DFT results

At the r2SCAN+U level, Ag₂FeAlO₄ in P3̄m1 shows a S_vib(50 K) of 12.8 J/(mol K), a S_vib(100 K) of 44.0 J/(mol K), a S_vib(200 K) of 108.0 J/(mol K), a S_vib(298 K) of 163.2 J/(mol K), a S_vib(600 K) of 284.0 J/(mol K) and a S_vib(1000 K) of 381.6 J/(mol K).
In experiments on Ni3Sn (P63/mmc), the Sommerfeld coefficient is 9 mJ/(mol K²) (from the heat capacity, on a polycrystal). At the PBEsol+DMFT level, Ni₃Sn in I4/mmm shows a Sommerfeld coefficient of 7.160 mJ/(mol K²).
According to DFT (r2SCAN), Rb₂Ni₃S₄ in Fmmm has a C_v(50 K) of 64.8 J/(mol K), a C_v(100 K) of 123.3 J/(mol K), a C_v(200 K) of 183.6 J/(mol K), a C_v(298 K) of 203.4 J/(mol K), a C_v(600 K) of 218.7 J/(mol K) and a C_v(1000 K) of 222.3 J/(mol K).
According to PBEsol+DMFT, Hf₅Mn₄Cu in P4/mmm (+1.2% uniaxial strain along [110]) has a Sommerfeld coefficient of 43.52 mJ/(mol K²).
At the DFT (r2SCAN) level, amorphous Zr78Ni22 (remark: a learned potential made the glass) shows a density of states at the Fermi level of 1 per eV per atom and a band-structure Sommerfeld coefficient γ_band of 2.9 ×10⁻⁴ k_B/K per atom.
At the DFT (r2SCAN) level, Ti₂PdPt in P4/mmm shows a hull distance of 24 meV atom⁻¹, a cohesive energy of 5.57 eV atom⁻¹, a density of states at the Fermi level of 0.70 per eV per atom, a bare Sommerfeld coefficient of 6.56 mJ/(mol K²), a density ρ of 10.71 g/cc and a SOC-corrected formation energy of -0.774 eV atom⁻¹.
At the DFT (r2SCAN) level, SrIrPtGe2 in P4/nmm shows a hull distance of 0.0 meV atom⁻¹, a cohesive energy of 5.26 eV atom⁻¹, a density of states at the Fermi level of 0.37 per eV per atom, a bare Sommerfeld coefficient of 4.40 mJ/(mol K²), a density ρ of 10.76 g/cc and a SOC-corrected formation energy of -0.770 eV atom⁻¹.
According to PBEsol+DMFT, Ni₇Mg in Fm3̄m (-1% biaxial strain in the (001) plane) has a Sommerfeld coefficient of 103.20 mJ/(mol K²).
At the PBEsol+DMFT level, Pd3Au in R-3m shows a Sommerfeld coefficient of 17.324 mJ/(mol K²).
According to PBEsol+DMFT, CrW₅Os₂S₈ in P1 has a Sommerfeld coefficient of 16.77 mJ/(mol K²).
When FeSi (P213) at ambient pressure is measured, the linear thermal expansion coefficient is 12.7 10⁻⁶/K (293 to 1343 K), the heat capacity is 49.2 J/(mol K) (298 K) and the standard entropy is 44.7 J/(mol K) (298 K). At the PET-OMAD-S (machine-learned potential) level, B2 iron monosilicide (FeSi) (at 3 GPa) shows a mean coefficient of linear thermal expansion at T = 300 K of 9.422 ppm/°C, a Gruneisen gamma at 300 K of 2.086, an isobaric heat capacity at 300 K of 42.64 J/(mol K) and an entropy at 298.15 K of 38.48 J/(mol K).
At the r2SCAN+rVV10 level, KNiNpSe3 in P21/m shows a hull distance of 43 meV atom⁻¹, a cohesive energy of 4.42 eV atom⁻¹, a density of states at the Fermi level of 0.26 per eV per atom, a bare Sommerfeld coefficient of 3.72 mJ/(mol K²), a density ρ of 5.77 g/cc and a SOC-corrected formation energy of -1.263 eV atom⁻¹.
At the DFT (r2SCAN) level, HfSnO4 in I-4m2 shows a C_v(50 K) of 16.8 J/(mol K), a C_v(100 K) of 47.4 J/(mol K), a C_v(200 K) of 89.4 J/(mol K), a C_v(298 K) of 112.8 J/(mol K), a C_v(600 K) of 138.0 J/(mol K) and a C_v(1000 K) of 145.2 J/(mol K).
At the DFT (r2SCAN) level, CsSn in P4̄3n shows a C_v(50 K) of 36.4 J/(mol K), a C_v(100 K) of 45.0 J/(mol K), a C_v(200 K) of 48.6 J/(mol K), a C_v(298 K) of 49.2 J/(mol K), a C_v(600 K) of 49.8 J/(mol K) and a C_v(1000 K) of 49.8 J/(mol K).
At the r2SCAN+rVV10 level, Sc₄GeCl₆ in Pbam shows a hull distance of 2 meV atom⁻¹, a cohesive energy of 4.69 eV atom⁻¹, a density of states at the Fermi level of 0.37 per eV per atom, a bare Sommerfeld coefficient of 9.6 mJ/(mol K²) and a density ρ of 2.75 g/cc.
At the DFT (r2SCAN) level, RuPd₂In₃ in P4/mmm shows a hull distance of 71 meV atom⁻¹, a cohesive energy of 4.01 eV atom⁻¹, a density of states at the Fermi level of 0.34 per eV per atom, a bare Sommerfeld coefficient of 4.80 mJ/(mol K²) and a density ρ of 10.67 g/cc.